Computed values

At the rev-vdW-DF2 level, Ti2Se3Te (P3m1) shows an average volume per atom of 23.3 Å^3/atom. According to DFT (r2SCAN), Ti4C2N (Cmmm) has an average volume per atom of 11.2 Å^3/atom. At the DFT (r2SCAN) level, lead metavanadate (P3̄1m, No. 162) shows an average volume per atom of 12.7 Å^3/atom. According to DFT (r2SCAN), palladium phosphide sulfide (Pca2₁, No. 29) has an average volume per atom of 16.7 Å^3/atom. According to r2SCAN+U+rVV10, Cu2CoSbO5 (C2) has an average volume per atom of 11.4 Å^3/atom. When CuTlSe2 (I-42d) is measured, the volume is 24.81 Å³/atom (diffraction). At the DFT-LDA level, chalcopyrite CuTlSe₂ shows an average volume per atom of 25.1 Å^3/atom. At the Stillinger-Weber (force field) level, ordered Hg₀.₅Zn₀.₅Se₀.₅Te₀.₅ (Pmm2, No. 25) shows an average volume per atom of 28.0 Å^3/atom. At the r2SCAN+rVV10 level, ordered BaSe₀.₈S₀.₂ (Immm, No. 71) shows an average volume per atom of 35.4 Å^3/atom. At the r2SCAN+rVV10 level, ordered In₀.₈₇₅Al₀.₁₂₅P (F4̄3m, No. 216) shows an average volume per atom of 24.8 Å^3/atom. According to r2SCAN+U+rVV10, CsAg₂CrCl₈ (cesium silver chromium chloride) (P1̄, No. 2) has an average volume per atom of 26.7 Å^3/atom. According to DFT (r2SCAN), Ca₃YV₄O₁₂ (calcium yttrium vanadium oxide) (Pm, No. 6) has an average volume per atom of 10.8 Å^3/atom. According to DFT (r2SCAN), Hf₃NiAu₂Zn₃ intermetallic (P6̄2m, No. 189) has an average volume per atom of 16.9 Å^3/atom. At the DFT (r2SCAN) level, LaNi₂Ge (lanthanum nickel germanide) (P6₃/mmc, No. 194) shows an average volume per atom of 18.1 Å^3/atom. According to DFT (r2SCAN), ScMoB₂ (scandium molybdenum boride) (Amm2, No. 38) has an average volume per atom of 11.4 Å^3/atom. At the DFT (PBEsol) level, lithium aluminum disulfide (P6₃/mmc, No. 194) shows an average volume per atom of 19.2 Å^3/atom. At the DFT (r2SCAN) level, SrLa2Rh4As4 (Pmmm) shows an average volume per atom of 20.5 Å^3/atom. When unstrained Ag (P63/mmc) is measured, the volume is 18.04 Å³/atom (diffraction). According to DFT (PBEsol), 4H-Ag (P63/mmc) (-3% uniaxial strain along [0001]) has an average volume per atom of 16.5 Å^3/atom. According to DFT (PBEsol), FeCo₆Ga₃ intermetallic (P2₁/m, No. 11) has an average volume per atom of 11.2 Å^3/atom. According to PET-OMat-S (machine-learned potential), RuIrCo intermetallic (P3m1, No. 156) (4 GPa) has an average volume per atom of 13.0 Å^3/atom. According to HISS, Cs₂SeCl₄Br₂ (I4/mmm, No. 139) has an average volume per atom of 33.2 Å^3/atom. At the DFT (r2SCAN) level, MnFe₆Co₅ intermetallic (Cmmm, No. 65) shows an average volume per atom of 11.6 Å^3/atom. In experiments on IrF3 (R-3c), the volume is 12.13 Å³/atom (diffraction). At the DFT-LDA level, IrF3 (R-3c) shows an average volume per atom of 11.1 Å^3/atom. According to r2SCAN+rVV10, K₂ZnI₂Br₂ (Ama2, No. 40) has an average volume per atom of 35.6 Å^3/atom. At the DFT (r2SCAN) level, Ir2PtNi (I-4m2) shows an average volume per atom of 13.6 Å^3/atom. At the DFT (PBEsol) level, Mg₄YSc₃Ir₂ intermetallic (Amm2, No. 38) (biaxially strained by -1.5% in the (010) plane) shows an average volume per atom of 20.8 Å^3/atom. At the hybrid DFT (HSE06) level, Ag₂Ga₂SO₃ (C2, No. 5) shows an average volume per atom of 15.4 Å^3/atom. At the rVV10 level, C₂H₆Cu (P2₁/c, No. 14) shows an average volume per atom of 8.2 Å^3/atom. According to DFT (r2SCAN), ScNiIrIn (F-43m) has an average volume per atom of 16.0 Å^3/atom. At the MACE-MPA-0 (machine-learned potential) level, La₃Pt₃InGaSn (Pm, No. 6) shows an average volume per atom of 23.5 Å^3/atom. According to DFT (r2SCAN), LiMg₂AlS₄ (lithium magnesium aluminum sulfide) (I4̄2m, No. 121) has an average volume per atom of 21.3 Å^3/atom. According to DFT (r2SCAN), NbW8 (I4/mmm) (-1.5% biaxial strain in the (001) plane) has an average volume per atom of 15.9 Å^3/atom. At the DFT (r2SCAN) level, Sc₂ZrCu₉ intermetallic (R3̄m, No. 166) shows an average volume per atom of 14.1 Å^3/atom.